Computed values

Task: estimate the DFT-r2SCAN result for hexagonal iron monogermanide in P6/mmm.
Answer: vibrational free energy F_vib at T = 50 K 35 meV atom⁻¹, vibrational free energy F_vib at T = 100 K 32 meV atom⁻¹, vibrational free energy F_vib at T = 200 K 16 meV atom⁻¹, vibrational free energy F_vib at T = 298 K -10 meV atom⁻¹, vibrational free energy F_vib at T = 600 K -133 meV atom⁻¹ and vibrational free energy F_vib at T = 1000 K -356 meV atom⁻¹

Task: estimate the r2SCAN+rVV10 result for monoclinic C16H10AuN6NaS6 in P2_1/c.
Answer: electron band mass 9.40 mₑ

Task: estimate the DFT-r2SCAN result for orthorhombic Fe-Ir-Pt compound Fe2IrPt6 in Fmmm.
Answer: formation energy per atom -0.2 eV atom⁻¹

Q: What does HSE06+D3 give for orthorhombic ZnBe3Te4 (zinc beryllium telluride) in Pmn2_1?
A: The theoretical E_g^dir is 2.68 eV, the theoretical electronic band gap E_g with SOC included is 2.16 eV, the crystal density is 5.52 g/cm³ and the energy above the convex hull of competing phases is 16 meV atom⁻¹.

Q: What does DFT-r2SCAN give for cubic TlPd3O4 (thallium palladium oxide) in Fm-3m?
A: The vibrational free energy F_vib at T = 50 K is 62 meV atom⁻¹, the vibrational free energy F_vib at T = 100 K is 59 meV atom⁻¹, the vibrational free energy F_vib at T = 200 K is 46 meV atom⁻¹, the vibrational free energy F_vib at T = 298 K is 25 meV atom⁻¹, the vibrational free energy F_vib at T = 600 K is -74 meV atom⁻¹ and the vibrational free energy F_vib at T = 1000 K is -261 meV atom⁻¹.

Q: What does r2SCAN+U+rVV10 give for tetragonal Br2CoO2Sr2 in I4/mmm?
A: The volume per atom is 19 A^3/atom.

Q: What does r2SCAN+rVV10 with HSE06 band edges give for V_W in hexagonal W3MoSe8 (tungsten molybdenum selenide) in P-6m2 (site 1a at 0 0 0) (remark: further charges may be stable)?
A: The trap level E_t − E_v (+/0) is 0.11 eV, the trap depth E_c − E_t (+/0) is 1.32 eV, the trap level E_t − E_v (0/-) is 0.54 eV, the trap depth E_c − E_t (0/-) is 0.89 eV, the trap level E_t − E_v (-/2-) is 0.75 eV and the trap depth E_c − E_t (-/2-) is 0.68 eV.

Task: estimate the DFT-r2SCAN result for orthorhombic Sr2CuHfS5 (strontium copper hafnium sulfide) in Cmc2_1.
Answer: electric field gradient V_zz at Cu -3.91 ×10²¹ V/m², EFG asymmetry parameter η at the Cu site 0.73, absolute value of the nuclear quadrupole coupling constant of copper 20.8 MHz, Cu NQR frequency ν_NQR (highest line) 11.3 MHz, electric field gradient V_zz at Hf -12.2 ×10²¹ V/m² and EFG asymmetry parameter η at the Hf site 0.48

Task: estimate the r2SCAN+rVV10 result for tetragonal barium triselenide in P-42_1m (at 300 K).
Answer: a-axis lattice thermal conductivity of a single 100 nm grain 1.0 W/m·K, grain-interior phonon thermal conductivity parallel to b at 100 nm grain size 1.0 W/m·K and lattice contribution to the thermal conductivity along c within one grain of size 100 nm 0.97 W/m·K

Task: estimate the DFT-HSE06 result for triclinic C14H10N2O4S in P-1.
Answer: theoretical E_g^dir 3.04 eV and theoretical electronic band gap E_g with SOC included 3.04 eV

Task: estimate the MACE-MPA-0 (machine-learned potential) result for tetragonal Nb-V-W compound NbV5W4 in P4/mmm.
Answer: formation energy per atom -0.1 eV atom⁻¹

Q: What does r2SCAN+rVV10 give for C15H16N2 in P-1?
A: The electron mass in a direction 21° away from the perpendicular to the b–c plane is 1.1 mₑ, the effective mass m_n* for electrons 17° away from the c axis is 2.9 mₑ and the m_e* at 7° from the (010) plane normal is 12 mₑ.

Task: estimate the DFT-r2SCAN result for orthorhombic Hf-Ti-Sn compound HfTi2Sn in Cmcm.
Answer: ρλ along the worst axis 76.2 ×10⁻¹⁶ Ω m²

Q: What does DFT-r2SCAN give for tetragonal Ta-Nb-Ru compound Ta3Nb4Ru in P4/mmm?
A: The plasma energy is 6.29 eV, the Fermi-surface rms average of v_F is 5.35 ×10⁵ m/s, the figure of merit ρ_0λ is 7.13 ×10⁻¹⁶ Ω m², the lowest free-carrier plasma energy is 4.21 eV, the maximum Drude plasma frequency is 7.11 eV and the resistivity scaling figure of merit ρλ for the best axis is 5.54 ×10⁻¹⁶ Ω m².

Q: What does DFT-r2SCAN give for the (100) surface plane of tetragonal Mg3CdTe4 (magnesium cadmium telluride) in P-4m2?
A: The surface energy γ is 0.4 J/m^2.

Q: What does DD-RSH-CAM give for As_Se in NaCl-type strontium monoselenide?
A: The trap level E_t − E_v (3+/+) is 0.53 eV, the trap depth E_c − E_t (3+/+) is 3.20 eV, the trap level E_t − E_v (+/0) is 0.86 eV, the trap depth E_c − E_t (+/0) is 2.87 eV, the trap level E_t − E_v (0/-) is 1.75 eV and the trap depth E_c − E_t (0/-) is 1.97 eV.

Q: What does HSE06 + spin-orbit coupling give for positive charge carriers (holes) in monoclinic indium orthoniobate in C2/m?
A: The Seebeck coefficient S at T = 600 K and doping concentration 1e+18 cm⁻³ is 773 μV K⁻¹, the Seebeck coefficient S at T = 600 K and doping concentration 1e+19 cm⁻³ is 574 μV K⁻¹, the Seebeck coefficient S at T = 600 K and doping concentration 1e+20 cm⁻³ is 377 μV K⁻¹ and the Seebeck coefficient S at T = 600 K and doping concentration 1e+21 cm⁻³ is 186 μV K⁻¹.

Task: estimate the r2SCAN with HSE06 band edges result for Bi_Sc in rhombohedral Bi3ScO6 (bismuth scandium oxide) in R-3 (site 3a at 0 0 0, in the growth that favours it most) (remark: further charges may be stable).
Answer: formation energy in the +2 charge state with the Fermi level at the valence band maximum -1.72 eV

Task: estimate the revM06 result for tetragonal Ba2S2Te2Zr in I4/mmm.
Answer: theoretical minimum vertical band gap 2.043 eV

Q: What does DFT-r2SCAN give for monoclinic Li2PaTi2S6 (lithium protactinium titanium sulfide) in C2/m?
A: The Pa 6d PDOS per atom integrated over occupied states is 2.8, the Pa 5f PDOS per atom integrated over occupied states is 1.7, the centre of gravity of the occupied Pa 5f states with respect to the Fermi energy is -2.28 eV, the Ti 3d PDOS per atom integrated over occupied states is 2.7, the centre of gravity of the occupied Ti 3d states with respect to the Fermi energy is -2.62 eV and the S 3p PDOS per atom integrated over occupied states is 4.7.

Task: estimate the DFT (LDA) result for CuAu-type copper thiogallate (remark: without LO-TO splitting).
Answer: highest optical phonon frequency at Γ 346 cm-1
In experiments on CuGaS2 (chalcopyrite, I-42d), the highest zone-centre phonon is 372 cm⁻¹ (Raman spectroscopy).

Task: estimate the r2SCAN, with independent particles result for Ca2InGe2 in P4/mbm.
Answer: film extinction coefficient at 365 nm 2.75 and film refractive index at 365 nm 2.17

Q: What does DFT-r2SCAN give for PuNiIr in Imma?
A: The reflectance at 450 nm is 53 %, the reflectance at 550 nm is 58 %, the reflectance at 633 nm is 65 % and the reflectance at 650 nm is 65 %.

Q: What does DFT-PBEsol give for hexagonal Ir-Ni compound IrNi5 in P-62m?
A: The unit-cell parameter a is 4.334 angstrom, the lattice constant c is 4.104 angstrom, the crystal density is 12.08 g/cm³, the average nearest-neighbor distance is 2.497 angstrom, the distance from nickel to the closest atom in its first coordination shell is 2.491 angstrom and the largest Ni–ligand distance in the first coordination shell is 2.524 angstrom.

Task: estimate the r2SCAN+U result for CaPu(BO3)2 in R-3.
Answer: volume magnetization μ_0M 0.38 T

Q: What does DFT-HSE06 give for monoclinic Cd2H2O6S in C2/c?
A: The theoretical E_gap is 4.6 eV.

Task: estimate the rVV10 result for a two-dimensional structure of monoclinic Bi2Sb4Se4Te5 in Cm (2 layers).
Answer: cleaving energy 0.4 J/m^2

Q: What does DFT-HSE06 give for orthorhombic La-Pt-Cu compound La2PtCu in Amm2?
A: The density of states N(E) averaged over approximately E_F ± 0.2 eV is 0.742 states/eV per atom, the Fermi velocity averaged over the Fermi surface is 4.201 10⁵ m/s, the G_H is 13.98 GPa, the VRH Young's modulus is 39.02 GPa, the Poisson's ratio ν_H in the Hill approximation is 0.396 and the polycrystalline P-wave velocity is 3.057 km s⁻¹.

Task: estimate the r2SCAN+rVV10 result for monoclinic C13H10ClI2N in C2/c.
Answer: C 2p PDOS per atom integrated over occupied states 2.8, carbon 2p band centre (filled states only, valence band top at zero) -5.24 eV, H 1s PDOS per atom integrated over occupied states 0.7, hydrogen 1s band centre (filled states only, valence band top at zero) -6.12 eV, N 2p PDOS per atom integrated over occupied states 3.5 and nitrogen 2p band centre (filled states only, valence band top at zero) -7.09 eV

Task: estimate the DFT-r2SCAN result for monoclinic Cu2In2S6Si in Cc (remark: without LO-TO splitting).
Answer: highest optical phonon frequency at Γ 580 cm-1

Task: estimate the HSE06 + spin-orbit coupling result for electrons in C2H6BiN9OS in P-1.
Answer: Seebeck coefficient S at T = 300 K and doping concentration 1e+18 cm⁻³ -690 μV K⁻¹, Seebeck coefficient S at T = 300 K and doping concentration 1e+19 cm⁻³ -492 μV K⁻¹, Seebeck coefficient S at T = 300 K and doping concentration 1e+20 cm⁻³ -292 μV K⁻¹ and Seebeck coefficient S at T = 300 K and doping concentration 1e+21 cm⁻³ -87 μV K⁻¹

Q: What does r2SCAN shifted to the HSE06 gap + spin-orbit coupling give for RbKZnPb in Amm2?
A: The theoretical absorption onset relative to the band gap is 0.34 eV, the direct absorption onset at α = 10 μm⁻¹ is 1.30 eV, the coefficient of direct absorption for 589 nm light is 63 per μm and the theoretical maximum power conversion efficiency of a 0.5 μm thick solar cell from direct absorption is 10.9 %.